Simulation summary

r²SCAN+D3(BJ)-ATM run on (001)-oriented LaAu surface (Pnma), 11.8 Å film finished: density of states within about 0.2 eV of the Fermi level = 1.043 states/eV per atom
BEEF-vdW run on MgCd3S3Se (Pmmm), +0.75% biaxial strain in the (100) plane finished: density of states within about 0.2 eV of the Fermi level = 0.060 states/eV per atom, energy relative to the unstrained cell = 0.688 meV/atom, mean in-plane stress, positive in tension = 0.900 GPa
r2SCAN run on GaSb (P2/m) finished: density of states within about 0.2 eV of the Fermi level = 0.436 states/eV per atom, mean Fermi velocity = 10.64 10⁵ m/s
HSE06 run on Mg3Y3RhAgCu (P-6) (remark: doubtful) finished: density of states within about 0.2 eV of the Fermi level = 0.632 states/eV per atom
HSE06 run on RhNiCuAl3 (Amm2) finished: density of states within about 0.2 eV of the Fermi level = 0.263 states/eV per atom
PBEsol run on Ti4Mo3 (Cm), +1% biaxial strain in the (010) plane finished: density of states within about 0.2 eV of the Fermi level = 1.192 states/eV per atom, energy relative to the unstrained cell = 2.766 meV/atom, mean in-plane stress, positive in tension = 2.695 GPa
MS-B86bl run on Ge3C2 (I-4m2), at 6 GPa finished: density of states within about 0.2 eV of the Fermi level = 0.310 states/eV per atom
r2SCAN run on Ta (Im-3m), +2.25% shear strain between [110] and [001] finished: density of states within about 0.2 eV of the Fermi level = 1.286 states/eV per atom, mean Fermi velocity = 6.090 10⁵ m/s, Drude plasma energy (mean over directions) = 8.861 eV, resistivity times mean free path, ρλ (mean over directions) = 4.324 10⁻¹⁶ Ω m², energy relative to the unstrained cell = 1.851 meV/atom, shear stress = 1.670 GPa; vs expt.: unstrained Ta (Im-3m): plasma energy = 7.2 eV (295 K, Drude fit)
vdW-DF2 run on CdGeSe2 (P4/mmm) finished: density of states within about 0.2 eV of the Fermi level = 0.158 states/eV per atom, mean Fermi velocity = 4.063 10⁵ m/s, shear modulus (Hill average) = 27.36 GPa, Young's modulus (Hill average) = 69.29 GPa, elastic constant C11 = 86.34 GPa, elastic constant C12 = 40.23 GPa
SOGGA run on TiGe3 (Cmcm) finished: density of states within about 0.2 eV of the Fermi level = 0.395 states/eV per atom
r²SCAN+rVV10 run on CaYSeS (R3m), +1.2% shear strain between [0001] and [1-100] finished: density of states within about 0.2 eV of the Fermi level = 0.343 states/eV per atom, mean Fermi velocity = 6.375 10⁵ m/s, energy relative to the unstrained cell = 0.676 meV/atom, shear stress = 0.787 GPa
LDA+SOC run on Pt3Ag2Cu (P-3m1), +2% uniaxial strain along [11-20] finished: density of states within about 0.2 eV of the Fermi level = 0.459 states/eV per atom
vdW-DF2 run on (001)-oriented NiAu2Zn2 surface (C2/m), 15.9 Å film finished: density of states within about 0.2 eV of the Fermi level = 0.423 states/eV per atom
mBEEF run on Ni2CuAl3 (P-3m1) finished: density of states within about 0.2 eV of the Fermi level = 0.246 states/eV per atom
LDA run on Ru3Ni2Cu (P4mm), -2.25% biaxial strain in the (001) plane finished: density of states within about 0.2 eV of the Fermi level = 1.216 states/eV per atom
LDA run on Hf2ZrN (Cmmm) finished: density of states within about 0.2 eV of the Fermi level = 0.447 states/eV per atom, mean Fermi velocity = 4.104 10⁵ m/s
PBEsol+SOC run on MnAl (P4/mmm), -1.5% uniaxial strain along [110] finished: density of states within about 0.2 eV of the Fermi level = 0.538 states/eV per atom, largest spin moment on one atom = 2.257 μB, largest orbital moment on one atom, in size = 0.028 μB; vs expt.: unstrained MnAl (τ, P4/mmm): ordered moment = 1.94 μB (for Mn)
OFR2 run on TiCuZnAl (F-43m) finished: density of states within about 0.2 eV of the Fermi level = 0.480 states/eV per atom, mean Fermi velocity = 3.656 10⁵ m/s
HSE06 run on Sn5GeSi3C (Cm), at 1 GPa finished: density of states within about 0.2 eV of the Fermi level = 0.027 states/eV per atom
r²SCAN+D3(BJ) run on NbCdI4 (C2/m), on the lattice of VCdI4 (remark: doubtful: a missing or small moment may come from starting with too little spin, or none) finished: density of states within about 0.2 eV of the Fermi level = 1.035 states/eV per atom
PBEsol run on MgPdPtGe2 (I-4m2) finished: density of states within about 0.2 eV of the Fermi level = 0.404 states/eV per atom
HSE06 run on Y4ZnSi3 (P4/mmm), on the lattice of Y4ZnGa3 finished: density of states within about 0.2 eV of the Fermi level = 0.665 states/eV per atom
r2SCAN run on TaWMo4 (Cmmm), -3% biaxial strain in the (010) plane, other dimensions held finished: density of states within about 0.2 eV of the Fermi level = 0.439 states/eV per atom, energy relative to the unstrained cell = 62.92 meV/atom, mean in-plane stress, positive in tension = -22.57 GPa
rSCAN run on TiAlGe (P-62m) finished: density of states within about 0.2 eV of the Fermi level = 0.455 states/eV per atom, spin polarisation near the Fermi level = 9.68 %, largest spin moment on one atom = 0.459 μB
LAK run on AgYAl (P6_3/mmc), on the lattice of MgYAl finished: density of states within about 0.2 eV of the Fermi level = 0.534 states/eV per atom
PBEsol run on MgPt5Pd2 (I4/mmm), (100) surface, 5.8 Å film finished: density of states within about 0.2 eV of the Fermi level = 1.396 states/eV per atom
HISS run on TaNb3AsBi3 (Pmm2), -2.4% uniaxial strain along [010] finished: density of states within about 0.2 eV of the Fermi level = 0.189 states/eV per atom, energy relative to the unstrained cell = 4.907 meV/atom, uniaxial stress, positive in tension = -3.051 GPa
optB88-vdW+SOC run on MnCrAl6 (P4/mmm) finished: density of states within about 0.2 eV of the Fermi level = 0.267 states/eV per atom, largest spin moment on one atom = 1.569 μB, largest orbital moment on one atom, in size = 0.010 μB
LDA run on hcp Cu (P63/mmc) finished: density of states within about 0.2 eV of the Fermi level = 0.315 states/eV per atom, mean Fermi velocity = 9.698 10⁵ m/s
LDA run on SnSe (P-6m2) finished: density of states within about 0.2 eV of the Fermi level = 0.325 states/eV per atom, mean Fermi velocity = 7.086 10⁵ m/s, shear modulus (Hill average) = 15.50 GPa, Young's modulus (Hill average) = 42.30 GPa, elastic constant C11 = 52.69 GPa, elastic constant C12 = 38.40 GPa; vs expt.: SnSe (Pnma): shear modulus = 9.7 GPa (ultrasonic pulse echo), Young's modulus = 26.4 GPa (ultrasonic pulse echo)
BEEF-vdW run on Nb3B2 (P4/mbm), +2.4% biaxial strain in the (001) plane, other dimensions held finished: density of states within about 0.2 eV of the Fermi level = 0.289 states/eV per atom
HSE06 run on Ce2Ir3PdSi4 (P-4m2), at 10 GPa finished: density of states within about 0.2 eV of the Fermi level = 0.414 states/eV per atom, spin polarisation near the Fermi level = 2.59 %, largest spin moment on one atom = 0.910 μB